{"compound": "GaAlN2", "space_group": "R-3m", "system": "+0.8% uniaxial strain along [11-20]", "method": "HSE06", "calculated smallest valence-to-conduction band gap at the same k-point [eV]": 4.165}
{"compound": "CdBr₃", "space_group": "C2, monoclinic", "method": "HSE06", "calculated smallest valence-to-conduction band gap at the same k-point [eV]": 3.592, "hole conductivity effective mass (directional harmonic mean) [m_e]": 1.884}
{"compound": "PdSiS", "space_group": "Pca21", "method": "GW (G0W0 from r2SCAN)", "calculated smallest valence-to-conduction band gap at the same k-point [eV]": 1.492}
{"compound": "TaFr₂OCl₅", "space_group": "I4mm, tetragonal", "system": "(100) surface plane, 14.2 Å film", "method": "HISS", "calculated smallest valence-to-conduction band gap at the same k-point [eV]": 4.784}
{"compound": "In₂Sc₂Y₃N₇", "space_group": "I4/mmm, tetragonal", "method": "r2SCAN", "calculated smallest valence-to-conduction band gap at the same k-point [eV]": 0.742}
{"compound": "GaKTe₂", "space_group": "I4̄2d, tetragonal", "method": "HISS", "calculated smallest valence-to-conduction band gap at the same k-point [eV]": 2.565}
{"compound": "PbGe₂Si₅", "space_group": "Pmm2, orthorhombic", "method": "B1WC", "calculated smallest valence-to-conduction band gap at the same k-point [eV]": 0.836, "median photon energy hν for optical transitions [eV]": 4.156}
{"compound": "tetradymite Bi₂Te₂S", "method": "r2SCAN+rVV10", "calculated smallest valence-to-conduction band gap at the same k-point [eV]": 0.573, "lab value": "band gap = 0.22 eV (polycrystal, from the Seebeck coefficient against temperature)"}
{"compound": "Sn₂CaTe₃", "system": "thin (001)-oriented layer, about 13 Å thick ({110} on the underlying cubic axes), with S for the outermost Te", "method": "HSE06", "calculated smallest valence-to-conduction band gap at the same k-point [eV]": 1.097}
{"compound": "Ga₂InTe₃", "space_group": "Cm, monoclinic", "system": "two-dimensional structure, 1 layer", "method": "HSE06+D3(BJ)", "calculated smallest valence-to-conduction band gap at the same k-point [eV]": 2.120, "hole conductivity effective mass (directional harmonic mean) [m_e]": 0.338}
{"compound": "GeSn", "space_group": "P6̄m2, hexagonal", "system": "on the lattice of SiSn", "method": "HSE06", "calculated smallest valence-to-conduction band gap at the same k-point [eV]": 0.208}
{"compound": "HgK₂Cl₄", "space_group": "C2/m, monoclinic", "method": "DD-RSH-CAM", "calculated smallest valence-to-conduction band gap at the same k-point [eV]": 6.036}
{"compound": "alpha-quartz SiO₂", "space_group": "P3₂21, trigonal", "method": "HSE06", "calculated smallest valence-to-conduction band gap at the same k-point [eV]": 7.900, "lab value": "SiO2 (P42/mnm): optical gap = 8.75 eV (single crystal, 290 K, optical absorption threshold)"}
{"compound": "TlKBr₂", "space_group": "R3̄m, rhombohedral", "system": "on the lattice of KTlI2", "method": "HSE06", "calculated smallest valence-to-conduction band gap at the same k-point [eV]": 4.273, "G_H [GPa]": 4.17, "Young's modulus (Voigt–Reuss–Hill average) [GPa]": 9.96, "C11 [GPa]": 11.48, "C12 [GPa]": 2.66, "C13 [GPa]": 2.00}
{"compound": "SnSe", "space_group": "I4/m", "system": "-1.6% biaxial strain in the (001) plane", "method": "HSE06", "calculated smallest valence-to-conduction band gap at the same k-point [eV]": 1.692, "lab value": "unstrained SnSe (orthorhombic (GeS-type, Pnma)): smallest direct gap = 1.07 eV (single crystal, 20 K, photoreflectance)"}
{"compound": "Al₃Sc₂YN₆", "space_group": "P3m1, trigonal", "method": "TASK", "calculated smallest valence-to-conduction band gap at the same k-point [eV]": 1.981}
{"compound": "HgPb₄SSe₄", "space_group": "R3m, rhombohedral", "method": "r2SCAN+SOC", "calculated smallest valence-to-conduction band gap at the same k-point [eV]": 0.716}
{"compound": "Sn₂BaO₃", "space_group": "C2/c, monoclinic", "method": "vdW-DF-C09", "calculated smallest valence-to-conduction band gap at the same k-point [eV]": 1.568}
{"compound": "Ge2Sn3ZnO6", "space_group": "P4mm", "method": "rVV10", "calculated smallest valence-to-conduction band gap at the same k-point [eV]": 1.401}
{"compound": "Al₃YC₃", "space_group": "P6₃/mmc, hexagonal", "method": "GW (G0W0 from HSE06)", "calculated smallest valence-to-conduction band gap at the same k-point [eV]": 1.842}
{"compound": "Ga₃Sc₅N₈", "space_group": "Cmmm, orthorhombic", "method": "HSE06", "calculated smallest valence-to-conduction band gap at the same k-point [eV]": 1.874, "energy relative to the P2/m ordering [meV per atom]": 12.87}
{"compound": "Sr2AgAs", "space_group": "R-3m", "method": "r2SCAN", "calculated smallest valence-to-conduction band gap at the same k-point [eV]": 0.747}
{"compound": "WInN₃", "space_group": "Pmc2₁, orthorhombic", "system": "+3% biaxial strain in the (001) plane", "method": "r2SCANh", "calculated smallest valence-to-conduction band gap at the same k-point [eV]": 2.089, "median photon energy hν for optical transitions [eV]": 4.621}
{"compound": "CaWO4", "space_group": "I41/a", "system": "+3% biaxial strain in the (100) plane", "method": "PBEsol", "calculated smallest valence-to-conduction band gap at the same k-point [eV]": 3.824}